First-principles data

Compound & Space group & System & Functional & Remark & Result & lab value \\
\hline
orthorhombic GeS$_{2}$ & Fdd2, no. 43 & electrons as charge carriers & HSE06 + SOC & - & Seebeck coefficient at 900 K (doping 1e+18 per cm³) -742 μV/K; Seebeck coefficient at 900 K (doping 1e+19 per cm³) -543 μV/K; Seebeck coefficient at 900 K (doping 1e+20 per cm³) -346 μV/K; Seebeck coefficient at 900 K (doping 1e+21 per cm³) -156 μV/K & - \\
LaYbO$_{3}$ perovskite & - & - & DFT (r2SCAN) & - & volume 14.8 Å³/atom & LaYbO3 (Pna21): volume = 14.65 Å³/atom (diffraction) \\
magnesium rhodium silicide Mg$_{2}$RhSi$_{3}$ & P6$_{3}$/mmc, no. 194 & - & DFT (r2SCAN) & - & mean Bader charge (Mg) 1.63 e; mean Bader charge (Rh) -1.62 e; mean Bader charge (Si) -0.55 e & - \\
HfOS & P2$_{1}$3, no. 198 & Fe at the Hf position, at the allowed chemical potentials that minimize its formation energy & r2SCAN with HSE06 band edges & - & formation energy with Fermi level at valence band top (charge -4) 15.10 eV & - \\
beta-PbO2 & P42/mnm & -0.75% uniaxial strain along [100] & DFT (r2SCAN) & - & lattice constant c 3.409 Å; density 9.403 g/cm³; mean distance to the nearest neighbour 2.163 Å; shortest distance from O to its first shell of neighbours 2.163 Å; longest distance from O to its first shell of neighbours 2.179 Å; mean transverse strain 0.295 % & unstrained PbO2 (P42/mnm): density = 9.38 g/cm³ (given as specific gravity); unstrained PbO2 (rutile, P42/mnm): a = 4.95, c = 3.38 Å \\
intermetallic Sc$_{2}$FeCu(111) surface & Fm$\bar{3}$m, no. 225 & - & DFT (r2SCAN) & - & surface energy 1.54 J/m2 & - \\
ZnO(11$\bar{2}$0) covered by AlInP$_{2}$(112) [zincblende (110)] & - & - & r2SCAN+rVV10 & - & work of separation 1.29 J/m²; shortest distance across 1.67 Å; interface dipole 0.146 eV & - \\
intermetallic HoPt$_{4}$In & F$\bar{4}$3m, no. 216 & - & DFT (r2SCAN) & - & unscreened plasma energy of free electrons 3.75 eV; lowest plasmon 13.15 eV; sunlight absorbed by an opaque piece 42 %; daylight through a 10 nm film 15 %; mean interband ε2 from 800 to 2500 nm 37 & - \\
manganese chromium oxide MnCr$_{2}$O$_{4}$ & Fd$\bar{3}$m, no. 227 & 300 K & r2SCAN+U & - & frequency below which heat is carried (50%) 82 cm-1; frequency below which heat is carried (90%) 254 cm-1 & - \\
Cu$_{2}$GeS$_{3}$ & Imm2, no. 44 & hole carriers & r2SCAN + SOC & The undoped crystal's own electrons and holes change the coefficient by 10 μV/K or more up to 10²⁰ per cm³ at 300 K, up to 10²⁰ at 600 K and up to 10²¹ at 900 K, and the second set's often at heavier doping and lower temperature too. Those values, of which some even have their sign reversed, hang on the overlap, and on giving electrons and holes the same relaxation time. r2SCAN can close a real gap. HSE06 gives these bands a gap of 0.65 eV & Seebeck coefficient at 600 K (doping 1e+18 per cm³) -39 μV/K; Seebeck coefficient at 600 K (doping 1e+19 per cm³) -31 μV/K; Seebeck coefficient at 600 K (doping 1e+20 per cm³) 39 μV/K; Seebeck coefficient at 600 K (doping 1e+21 per cm³) 73 μV/K & - \\
intermetallic SrLaAgSn & F$\bar{4}$3m, no. 216 & - & vdW-DF-cx & - & density of states within about 0.2 eV of the Fermi level 0.522 states/eV per atom; mean Fermi velocity 3.363 10⁵ m/s & - \\
PbCdOCl$_{2}$ & P2$_{1}$/c, no. 14 & - & DFT (r2SCAN) & - & electron effective mass 0.83 m_e & - \\
Cs$_{2}$Cu$_{2}$Se$_{4}$U & C2/m & - & r2SCAN+rVV10 shifted to the HSE06 gap & - & theoretical onset above band gap 0.40 eV; onset of direct absorption at 10 per μm 2.28 eV; direct absorption at 589 nm 0.56 per μm; efficiency of an ideal solar cell 0.5 μm thick by direct absorption 17.2 % & - \\
tantalum arsenide TaAs & I4$_{1}$md, no. 109 & strained +1.5% in shear between [001] and [110] & DFT-PBEsol & - & lowest optical phonon at the zone centre (negative if imaginary) 125.3 cm⁻¹ & - \\
UMn2 & Fd-3m & (100) surface, ending in half a plane of U over 2 Mn & DFT (r2SCAN) & - & tensile surface stress averaged over directions -0.1 N/m & - \\
cobalt selenide Co$_{2}$Se$_{3}$ & - & (0001)-oriented film, ≈10 Å thick, Co → Fe substitution at the outermost Co sites & hybrid DFT (HSE06) & doubtful: the cells may differ in a second way, such as a distortion that only some of them made, so their differences needn't come from the stated change & work function 5.85 eV & - \\
Ga2S2Te & I41md & -0.75% biaxial strain in the (110) plane & MACE-MPA-0 (machine-learned potential) & - & energy relative to the unstrained cell 0.504 meV/atom; mean in-plane stress, positive in tension -0.401 GPa & - \\
CaGaAlS4 & P4/nbm & - & DFT (r2SCAN) & - & density 2.843 g/cm³; mean distance to the nearest neighbour 2.369 Å; lattice constant a 7.218 Å; lattice constant c 5.941 Å; mean distance from the Ca site to its 8 nearest neighbours 3.047 Å & - \\
intermetallic HfTaCr & Imma, no. 74 & - & DFT (r2SCAN) & - & quadrupole coupling size (Ta) 611 MHz; highest NQR line (Ta) 118 MHz; field gradient Vzz (Cr) -1.27 ×10²¹ V/m²; field gradient's asymmetry (Cr) 0.27; quadrupole coupling size (Cr) 4.62 MHz; highest NQR line (Cr) 2.34 MHz & - \\
NaSr2AcS4 & P2/m & - & hybrid DFT (HSE06) & - & theoretical least direct gap 2.79 eV; theoretical band gap with spin-orbit coupling 2.78 eV; theoretical least direct gap with spin-orbit coupling 2.78 eV & - \\
BaAg3Ga2 & P6/mmm & - & DFT (r2SCAN) & - & interband ε2 (0.5 eV) 82; interband ε2 (0.75 eV) 42; interband ε2 (1 eV) 23; interband ε2 (1.25 eV) 25; interband ε2 (1.5 eV) 19; interband ε2 (2 eV) 15 & - \\
barium silicide Ba$_{2}$Si$_{3}$ & Cmcm, no. 63 & - & DFT (r2SCAN) & - & electrons per atom (filled shells, Ba 5p) 6.0; band centre from the Fermi level (filled shells, Ba 5p) -14.00 eV; electrons per atom (filled shells, Si 3p) 3.4; band centre from the Fermi level (filled shells, Si 3p) -3.32 eV & - \\
Y4Ir & I4/m & - & DFT (r2SCAN) & - & electrons per atom (filled shells, Y 4d) 2.0; band centre from the Fermi level (filled shells, Y 4d) -1.49 eV; electrons per atom (filled shells, Ir 5d) 8.1; band centre from the Fermi level (filled shells, Ir 5d) -2.75 eV & - \\
KLaSi(CN$_{2}$)$_{4}$ & P2$_{1}$2$_{1}$2, no. 18 & - & DFT (r2SCAN) & - & electronic permittivity by r2SCAN 3.08 & - \\